{"formula": "Mg5Te4Se", "sg": "P3m1, no. 156", "xc": "DFT-HSE06", "theoretical least direct gap [eV]": 2.71, "theoretical band gap with spin-orbit coupling [eV]": 2.42, "theoretical least direct gap with spin-orbit coupling [eV]": 2.42}
{"formula": "trigonal weberite CrMnNa2F7", "xc": "DFT-HSE06", "theoretical least direct gap [eV]": 4.46}
{"formula": "SnMoP2O8", "sg": "C2/m, no. 12", "xc": "DFT-HSE06", "theoretical least direct gap [eV]": 1.93}
{"formula": "LiBrO4·3H2O", "sg": "P6_3mc, no. 186", "xc": "DFT-HSE06", "theoretical least direct gap [eV]": 5.62, "theoretical band gap with spin-orbit coupling [eV]": 5.60}
{"formula": "MnZn4Te4Se", "sg": "I-4, no. 82", "xc": "DFT-HSE06", "theoretical least direct gap [eV]": 2.44, "theoretical band gap with spin-orbit coupling [eV]": 2.24}
{"formula": "Cs2Pd3HfTe6", "sg": "R-3m", "xc": "DFT-HSE06", "theoretical least direct gap [eV]": 0.93, "theoretical band gap with spin-orbit coupling [eV]": 0.64, "density [g/cm³]": 6.13, "energy above competing phases [meV/atom]": 47}
{"formula": "TiZrBi2O7", "sg": "P1, no. 1", "xc": "r²SCANh", "theoretical least direct gap [eV]": 4.02, "density [g/cm³]": 7.25}
{"formula": "V2PaCsO8", "sg": "P-3m1, no. 164", "xc": "DFT-HSE06", "theoretical least direct gap [eV]": 4.80, "theoretical band gap with spin-orbit coupling [eV]": 4.69, "theoretical least direct gap with spin-orbit coupling [eV]": 4.72}
{"formula": "Cd2SrRb2O4", "sg": "C2/m, no. 12", "xc": "DFT-HSE06", "theoretical least direct gap [eV]": 2.67, "theoretical band gap with spin-orbit coupling [eV]": 2.67}
{"formula": "Hg3S2I2", "sg": "Imma, no. 74", "xc": "DFT-HSE06", "theoretical least direct gap [eV]": 2.48, "theoretical band gap with spin-orbit coupling [eV]": 2.24, "theoretical least direct gap with spin-orbit coupling [eV]": 2.29, "experiment": "band gap 2.25 eV (powder, 298 K, UV-vis diffuse reflectance)"}
{"formula": "LaTlS2", "sg": "R-3m, no. 166", "xc": "DFT-HSE06", "theoretical least direct gap [eV]": 3.20, "theoretical band gap with spin-orbit coupling [eV]": 2.60}
{"formula": "FeTlCsBr4", "sg": "P2_1/m, no. 11", "xc": "DFT-HSE06", "theoretical least direct gap [eV]": 3.53, "theoretical band gap with spin-orbit coupling [eV]": 3.48}
{"formula": "Pa2MgRb2Te6", "sg": "C2/m, no. 12", "xc": "DFT-HSE06", "theoretical least direct gap [eV]": 2.26}
{"formula": "GeSiO4", "sg": "I-4", "xc": "DFT-HSE06", "theoretical least direct gap [eV]": 6.81, "density [g/cm³]": 2.89, "energy above competing phases [meV/atom]": 15}
{"formula": "zinc-blende ZnS", "sg": "F-43m", "xc": "r²SCAN0", "theoretical least direct gap [eV]": 4.38, "experiment": "band gap 3.7 eV (sphalerite, 0 K)"}
{"formula": "CrAlCa2O5", "sg": "Ima2, no. 46", "xc": "DFT-HSE06", "theoretical least direct gap [eV]": 4.51}